First-principles data

the potassium telluride K2Te in Fm-3m was studied in HSE06@PBE, where its theoretical band gap equals 2.85 eV.
the lead zirconium fluoride PbZrF8 in I-4m2 was studied in r2SCAN+rVV10, where its theoretical band gap equals 3.16 eV.
Within PW91, D022 TiAl3 (+2% uniaxial strain along [110]) is found to have a theoretical band gap of 0.00 eV. As measured, unstrained TiAl3 (phase not stated) has a band gap of 0 eV (metallic, no gap).
TiI2F2 in I4/mmm was studied in HSE06 hybrid DFT, where its theoretical band gap equals 0.72 eV.
RbAsF6 in R-3 (at 6 GPa) was studied in GW (G0W0 from PBE), where its theoretical band gap equals 9.78 eV.
Within HSE06 hybrid DFT, the lutetium protactinium oxide LuPaO4 in Pmmn is found to have a theoretical band gap of 4.51 eV.
zinc-blende GaAs in F-43m (at 1.5 GPa) was studied in GW (G0W0 from PBE), where its theoretical band gap equals 1.17 eV. Experiment gives GaAs (zincblende, F-43m) at ambient pressure a band gap of 1.42 eV (297 K, earlier measurement quoted from literature).
Ag3SbTe3 in R-3 was studied in HSE06 hybrid DFT, where its theoretical band gap equals 0.92 eV.
CsNa2HSe2 in I4mm was studied in HSE06 hybrid DFT, where its theoretical band gap equals 3.13 eV.
chalcopyrite NaPN2 in I-42d was studied in HSE06 hybrid DFT, where its theoretical band gap equals 6.17 eV.
Bi3O3SF in Cmc2_1 was studied in r2SCAN+rVV10, where its theoretical band gap equals 1.45 eV.
B1 MgS was studied in HSE06@PBE, where its theoretical band gap equals 3.88 eV.
Within DFT (PBEsol), Ba in Im-3m (at 6 GPa) is found to have a theoretical band gap of 0.00 eV. When Ba (bcc, Im-3m) at ambient pressure is measured, the band gap is 0 eV (a metal, no gap).
Within HSE06@PBE, zinc-blende BN (at 6 GPa) is found to have a theoretical band gap of 5.88 eV. As measured, BN (zincblende, F-43m) at ambient pressure has a band gap of 6.4 eV (300 K).
Within DFT (PBE), Zr4Os5Al intermetallic in R-3m is found to have a theoretical band gap of 0.00 eV.
Within G0W0 with spin-orbit coupling, B2O3 in Fdd2 is found to have a theoretical band gap of 9.57 eV. Measurements on B2O3 (amorphous) find an optical gap of 7.2 eV (UV absorption edge).
the cadmium platinum fluoride CdPtF6 in R-3 was studied in DFT (PBE), where its theoretical band gap equals 2.05 eV.
β-cristobalite SiO2 in I-42d (-3% biaxial strain in the (110) plane) was studied in optB88-vdW, where its theoretical band gap equals 6.70 eV. When unstrained SiO2 (phase not stated) is measured, the band gap is 9.0 eV (indirect).
Within HSE06 hybrid DFT, the lithium barium vanadium oxide LiBaVO4 in Cc is found to have a theoretical band gap of 5.60 eV.
ordered RbI0.75Br0.25 in Pm-3m was studied in HSE06 hybrid DFT, where its theoretical band gap equals 5.01 eV.
the lithium barium fluoride Li5BaF7 in P31c was studied in HSE06 hybrid DFT, where its theoretical band gap equals 9.96 eV.
Within HSEsol, the cesium palladium bromide Cs2PdBr6 in P6_3mc is found to have a theoretical band gap of 2.00 eV. Experiment gives Cs2PdBr6 (Fm-3m) a band gap of 1.58 eV (single crystal, diffuse reflectance).
ScTaV2Re2 intermetallic in Imm2 (at 4 GPa) was studied in WC, where its theoretical band gap equals 0.00 eV.
Within HSE06@PBE, the (110) surface of AlTaO4 in I41md (9.2 Å film) is found to have a theoretical band gap of 4.97 eV.
Within HSE06 hybrid DFT, CaAl2O(BO3)2 in R-3c is found to have a theoretical band gap of 6.58 eV.
Within r2SCAN meta-GGA, the barium strontium vanadium oxide Ba2SrV2O8 in R3m is found to have a theoretical band gap of 4.15 eV.
Within r2SCAN meta-GGA, fluorite-type NiSi2 (at 8 GPa) is found to have a theoretical band gap of 0.00 eV.
Within r2SCAN+rVV10, the rubidium mercury bromide Rb2HgBr4 in P2_1 is found to have a theoretical band gap of 2.76 eV.
Within HSE06 hybrid DFT, La2TeI4 in C2/m is found to have a theoretical band gap of 1.70 eV.
CaMgZr2N4 in P2/m was studied in DD-r2SCANH with spin-orbit coupling, where its theoretical band gap equals 1.79 eV.
ordered ZnS0.5Te0.5 in R3m (-1% uniaxial strain along [0001]) was studied in DFT (PBEsol), where its theoretical band gap equals 0.30 eV. When unstrained ZnS0.5Te0.5 (alloy) is measured, the band gap is 2.36 eV.
CuSe2Cl in P2_1/c was studied in HSE06 hybrid DFT, where its theoretical band gap equals 1.57 eV. In experiments on it, the optical gap is 1.6 eV (single crystal, 298 K, spectral reflectance).